crystal  space group  system  lab value  theory  remark  result
PtZnSi  F-43m  compare: structure  -  RPBE against the same structure  -  relative energy ΔE_RPBE with respect to the trial's reported lower-energy structure 58 meV/atom
NaSn₂As₂  R-3m, rhombohedral  -  -  r2SCAN+rVV10  -  E_exf 80.0 meV/Å^2
GaSi₂P  Pmn2₁, orthorhombic  -  -  r2SCAN meta-GGA  -  net spin moment 0.00 Bohr magnetons per atom
rock-salt ScSe  Fm-3m  -  -  DFT (PBEsol)  -  elastic stiffness c44 23.89 GPa; isotropic Poisson ratio (VRH) 0.292; longitudinal acoustic velocity (polycrystalline average) 5.363 km s⁻¹; transverse sound velocity v_t of the polycrystalline aggregate 2.907 km s⁻¹; θ_D from the mean sound velocity 358.1 K
BaLaAl₄  P6/mmm, hexagonal  pH: 7  -  a Pourbaix diagram (r2SCAN, with tabulated energies of ions and oxides)  -  thermodynamic driving force for aqueous decomposition at pH 7 and a potential of 0 V 4.57 eV per atom; fraction of non-O, non-H atoms dissolved or released as gas at pH 7 and 0 V 33 %
Bi2Sb4Se3Te6  C2/m  sheet, 2 layers  -  PBE+D3(BJ)  -  cleavage energy 0.44 J/m2
LuFe₂SiC  Cmcm, orthorhombic  NSP calculation  -  r2SCAN meta-GGA  -  V/N 12.4 A^3/atom
MoTcCoP₄  Cm, monoclinic  -  -  r2SCAN meta-GGA  -  net spin moment 0.00 Bohr magnetons per atom
NaTmPb₂  P4/mmm, tetragonal  -  -  r2SCAN meta-GGA  4f moments left out  net spin moment 0.04 Bohr magnetons per atom
B2 HfOs  -  -  -  PET-OMAD-S (machine-learned potential)  without LO-TO splitting  highest phonon wavenumber at q = 0 (without LO–TO splitting) 150 cm⁻¹
WRuN  P4/nmm, tetragonal  cell parameters taken from TaRuN  -  DFT (PBEsol)  -  electronic density of states near the Fermi level (within about 0.2 eV) 0.789 states/eV per atom
NiMnSb₂O₆  P2₁/c, monoclinic  -  -  DFT (PBE)  -  mass per unit volume 6.17 g/cc; crystal binding energy relative to isolated atoms 4.46 eV per atom
Rb4I3F  Pm-3m  -  -  WC  -  average electron effective mass 0.37 mₑ
MnZnPCl  R3m, rhombohedral  sheet, 3 monolayers  -  MACE-MPA-0+D3(BJ) (machine-learned potential)  not the ground state  cleavage energy 0.26 J/m2
CsK₂CoO₄  I-42m, tetragonal  -  -  r2SCAN+U  -  largest atomic magnetic moment 2.37 Bohr magnetons; magnetisation μ_0M 0.00 T; E(lowest non-FM order) − E(FM) -2 meV per magnetic atom
CsTiBr3  P63/mmc  -  volume 32.27 Å³/atom (diffraction)  r2SCAN+U+rVV10  -  V/N 32.3 A^3/atom
Cs₂OsO₄  P-62m, hexagonal  -  -  r2SCAN meta-GGA  -  calculated minimum direct energy gap 1.18 eV
BeZnSe2  R3m  +1% biaxial strain in the (0001) plane  -  DFT (PBEsol)  without LO-TO splitting  highest phonon wavenumber at q = 0 (without LO–TO splitting) 512 cm⁻¹
Hf₂TiCN₂  P3m1, trigonal  -  -  PET-OMat-S (machine-learned potential)  -  lowest q = 0 optical phonon frequency ν_opt (minus sign if imaginary) 96.47 cm⁻¹
ZrVO₃(PO₄)  R3, rhombohedral  -  -  r2SCAN+U  -  V/N 17.5 A^3/atom
CdSb₈As  R3m, rhombohedral  -  -  r2SCAN+rVV10  -  net spin moment 0.00 Bohr magnetons per atom
CsRbO₂  C2/c, monoclinic  -  -  r2SCAN, of the electrons alone, at long wavelengths  -  refraction index 1.682; birefringence 0.073
BaAs2  C2/c  -  -  r2SCAN+rVV10  -  net spin moment 0.00 Bohr magnetons per atom
RbCd(NO₂)₃  R3, rhombohedral  -  -  r2SCAN meta-GGA  -  mass per unit volume 3.62 g/cc; E_compound − E_competing phases 98 meV/atom; crystal binding energy relative to isolated atoms 3.73 eV per atom